First-principles data

HSE06 run on LuMgNO (space group P4/mmm), on the lattice of MgScNO finished: calculated energy gap = 1.54 eV
HSE06 run on Cr₃N₂ (space group R3̄c) finished: calculated energy gap = 0.00 eV
HSE06 run on Si₇C₃O₂N₄ (space group Cmc2₁) finished: calculated energy gap = 5.17 eV
MGGAC run on Al₂FeB₂ (space group P4/mbm) finished: calculated energy gap = 0.00 eV
DD-RSH-CAM run on Pm2SeO6 (space group P21/c) (remark: 4f levels left out) finished: calculated energy gap = 6.52 eV
HSE06 run on quartz (SiO₂) (space group P3₂21) finished: calculated energy gap = 7.87 eV [lab value: band gap 9.0 eV (quartz, approximate)]
HSE06 run on In₂HgSrGe (space group I4mm), -2.4% biaxial strain in the (110) plane, other dimensions held finished: calculated energy gap = 0.00 eV
GW (G0W0@r²SCAN) run on MnZnF₆ (space group R3̄) finished: calculated energy gap = 5.48 eV
HSE06 run on Co₆TiTa (space group P4/mmm) finished: calculated energy gap = 0.00 eV
r²SCAN+U run on InNi₂BiO₆ (space group R3) finished: calculated energy gap = 0.69 eV
HSE06 run on Mo₅WN₃ (space group P3m1), +2% biaxial strain in the (0001) plane finished: calculated energy gap = 0.00 eV
HSE06 run on ZnSrBaO₂Br₂ (space group Cm) finished: calculated energy gap = 5.12 eV
B1WC run on SnS₂ (space group Fd3̄m) finished: calculated energy gap = 2.06 eV [lab value: SnS2 (P-3m1): band gap 2.28 eV (single crystal, p-type, halogen-free vapor transport, 5% excess sulfur)]
HSE06 run on MoTeSe (space group Cm) finished: calculated energy gap = 1.31 eV
HISS run on AgMnO2 (space group C2/m), +1% biaxial strain in the (100) plane (remark: not the ground state) finished: calculated energy gap = 2.73 eV [lab value: unstrained AgMnO2 (C2/m): band gap 1.43 eV (powder, indirect optical transition)]
HSE06+D3(BJ) run on PN₂Br₅ (space group P1) finished: calculated energy gap = 2.79 eV
HSE06 run on GaAlAg₄Y₆ (space group C2/m), +0.8% biaxial strain in the (010) plane finished: calculated energy gap = 0.00 eV
HSE06 run on InAl4N5 (space group Imm2), -3% biaxial strain in the (001) plane finished: calculated energy gap = 3.43 eV [lab value: Al0.8In0.2N (alloy, P63mc): band gap 4.24 eV (film, along c, 300 K, spectroscopic ellipsometry)]
PBEsol+DMFT run on Ti4FeNi (space group Cmmm) finished: calculated energy gap = 0.00 eV
HSE06 run on OsOCl3 (space group P42/mnm) finished: calculated energy gap = 1.35 eV
HSE06 run on CdAg₂Cs₃Cl₉ (space group P3̄m1) finished: calculated energy gap = 0.00 eV
r²SCAN+rVV10 run on HfNi₂Ge₂(100) surface (space group P4/nmm), 7.5 Å film finished: calculated energy gap = 0.00 eV
HSE06 run on HgGeWO6 (space group P312) finished: calculated energy gap = 3.07 eV
r²SCAN run on Al₂Pt₅Mg (space group I4/mmm) finished: calculated energy gap = 0.00 eV
HSE06 run on antiperovskite SnCa₃O (space group Pm3̄m), at 2 GPa finished: calculated energy gap = 0.40 eV
HSE06 run on RbAsP2O8 (space group P-3) finished: calculated energy gap = 5.48 eV
r²SCAN run on Sc₂O (space group I4₁/amd) finished: calculated energy gap = 0.00 eV
HSE06 run on CaSr₂Te₃ (space group P3̄m1) finished: calculated energy gap = 2.40 eV
HSE06+D3 run on BiSbTe₂I₂ (space group Pm) finished: calculated energy gap = 1.49 eV
r²SCAN run on Au₃Y (space group Pm3̄n) finished: calculated energy gap = 0.00 eV
LDA run on Al₂Pt₅Sc (space group I4/mmm) finished: calculated energy gap = 0.00 eV
HSE06 run on MnBiSbO₆ (space group P3̄1c) finished: calculated energy gap = 2.43 eV